DFT results

With DFT-HSE06, we obtain for sodium aluminium diphosphate (NaAlP2O7) (P21/c) a calculated bandgap energy of 7.16 eV.
With DFT-HSE06, we obtain for Cs2Se3S2 (Cmc21) a calculated bandgap energy of 1.90 eV.
With WC, we obtain for Ru3Al (Immm) a calculated bandgap energy of 0.00 eV.
Calculations on rubidium hexachlorotellurate (Rb2TeCl6) (Fm-3m) with DFT (LDA) yield a calculated bandgap energy of 2.19 eV. Measurements on it find an optical gap of 2.38 eV (300 K, diffuse reflectance).
Calculations on cesium hexafluoroaurate (CsAuF6) (R-3m) with DD-r²SCANH with spin-orbit coupling yield a calculated bandgap energy of 7.49 eV.
With GW (G0W0 from r²SCAN), we obtain for BaB2O3(OH)2 (P2/c) a calculated bandgap energy of 8.01 eV.
Calculations on Ga2AlN3 (I-4m2) with PBE0@PBE yield a calculated bandgap energy of 4.40 eV. In the lab, Ga2AlN3 (alloy, P63mc) shows a band gap of 4.09 eV (film, photoluminescence peak).
With r²SCAN+rVV10, we obtain for magnesium germanium nitride (MgGeN2) (R3m) a calculated bandgap energy of 0.60 eV. As measured, MgGeN2 (Pna21) has a band gap of 4.28 eV (film, optical transmittance).
Calculations on CuSi2P3 (Cc) with evGW0 yield a calculated bandgap energy of 0.88 eV.
With HSE06@PBE, we obtain for cubic K2SiF6 (Fm-3m) (at 3 GPa) a calculated bandgap energy of 10.40 eV. As measured, K2SiF6 (Fm-3m) at ambient pressure has an optical gap of 9.6 eV (powder, 7.3 K, exciton peak in synchrotron VUV luminescence excitation spectrum).
Calculations on MoGeSi (I4mm) with DFT-PBEsol yield a calculated bandgap energy of 0.00 eV.
Calculations on CaTm2HfS6 (R3) with DFT-HSE06 (remark: 4f levels left out) yield a calculated bandgap energy of 3.05 eV.